Simulation summary

At the r2SCAN level, In2ZnSr8 (C2/m, No. 12) shows a rigidity modulus of 11.9 GPa, an E of 29.4 GPa, a Poisson's ratio of 0.24, a calculated density of 3.69 g/cm³, an inverse volume compressibility of 18.0 GPa and a universal anisotropy index A^U of 0.73. At the PET-MAD-S 1.6 (machine-learned potential) level, HfGe (Pnma, No. 62) (remark: without LO-TO splitting) shows a highest optical phonon frequency at Γ of 224 cm^-1. According to r²SCAN+rVV10, BaLa2S4 (Cmcm) has a magnitude of the La quadrupole coupling constant of 35.7 MHz and a highest-frequency La NQR line of 7.38 MHz. At the r2SCAN level, AlV11 (Immm, No. 71) shows a single-crystal elastic constant C44 of 41.0 GPa, a single-crystal elastic constant C55 of 56.1 GPa and a single-crystal elastic constant C66 of 43.2 GPa. According to HSE06, boron nitride (BN) (P6_3/mmc, No. 194) has a calculated minimum direct band gap of 6.08 eV. When BN (hexagonal (layered), P63/mmc) is measured, the smallest direct gap is 6.42 eV (film, 300 K, photocurrent excitation spectroscopy). According to r2SCAN, ordered Ta0.625Nb0.375N (Amm2, No. 38) has an elastic-constant Debye temperature TD of 635.4 K. According to r2SCAN, Ge3P4 (P-43m) (at 300 K) has a force from third-order IFCs as % of that from second-order IFCs at classical thermal displacements of 16, a percent 4-phonon contribution to τ⁻¹ of heat-carrying phonons of 7 and a Wigner coherence term as a percentage of total κL of 0.00. According to r2SCAN, Zn2LaLiGe2 (P-3m1, No. 164) has a main component Vzz of the EFG tensor at Li of 0.00 ×10²¹ V/m², a main component Vzz of the EFG tensor at La of 1.55 ×10²¹ V/m², a La-site field-gradient asymmetry parameter of 0.00, a magnitude of the La quadrupole coupling constant of 7.70 MHz, a highest-frequency La NQR line of 1.65 MHz and a main component Vzz of the EFG tensor at Zn of 4.00 ×10²¹ V/m².